Simulation summary

[r²SCAN] alpha-CdSO4: shear modulus G = 29 GPa, E-modulus = 77 GPa
[PBEsol] HfTi3O (Pm-3m): shear modulus G = 80 GPa, E-modulus = 205 GPa
[r²SCAN] Nd2HgO4 (C2/m): shear modulus G = 45.0 GPa, E-modulus = 119 GPa, ν = 0.32, D_calc = 7.85 g/cm^3, bulk modulus B = 103 GPa, universal elastic anisotropy (AU) = 0.55
[r²SCAN] Sc2Si2O7 (P-1): shear modulus G = 83 GPa, E-modulus = 215 GPa [experiment: Sc2Si2O7 (beta (type C), C2/m): Young's modulus = 229 GPa (ceramic, 300 K, nanoindentation)]
[r²SCAN] LaMg4Zn2 (Cmmm): shear modulus G = 18.1 GPa, E-modulus = 48.4 GPa, ν = 0.33, D_calc = 3.83 g/cm^3, bulk modulus B = 47.8 GPa, universal elastic anisotropy (AU) = 9.7
[r²SCAN+rVV10] FeVSe2 (P-4m2): shear modulus G = 19.6 GPa, E-modulus = 48.1 GPa, ν = 0.23, D_calc = 5.32 g/cm^3, bulk modulus B = 26.3 GPa, universal elastic anisotropy (AU) = 2.3
[r²SCAN] Sr3ZrTi2O9 (P-3m1): shear modulus G = 110 GPa, E-modulus = 273 GPa, ν = 0.25, D_calc = 5.19 g/cm^3, bulk modulus B = 179 GPa, universal elastic anisotropy (AU) = 0.05
[r²SCAN] K2GeF6 (P63mc): shear modulus G = 15.2 GPa, E-modulus = 38.8 GPa, ν = 0.27, D_calc = 3.38 g/cm^3, bulk modulus B = 28.6 GPa, universal elastic anisotropy (AU) = 0.03 [experiment: K2GeF6 (cubic, Fm-3m): density = 3.01 g/cm³]
[r²SCAN] Ta2Ni9Cu (P4/mmm): shear modulus G = 100 GPa, E-modulus = 261 GPa
[r²SCAN] Ti2CoRh2CuAl2 (P-4m2): shear modulus G = 82.2 GPa, E-modulus = 215 GPa, ν = 0.31, D_calc = 7.30 g/cm^3, bulk modulus B = 184 GPa, universal elastic anisotropy (AU) = 0.66
[r²SCAN+rVV10] Tl3TaS4 (I-43m): shear modulus G = 6.9 GPa, E-modulus = 19.2 GPa, ν = 0.38, D_calc = 6.84 g/cm^3, bulk modulus B = 27.7 GPa, universal elastic anisotropy (AU) = 11
[r²SCAN] Sc2Zr2Co2In5 (P2/m): shear modulus G = 48.8 GPa, E-modulus = 123 GPa, ν = 0.26, D_calc = 7.16 g/cm^3, bulk modulus B = 85.6 GPa, universal elastic anisotropy (AU) = 0.34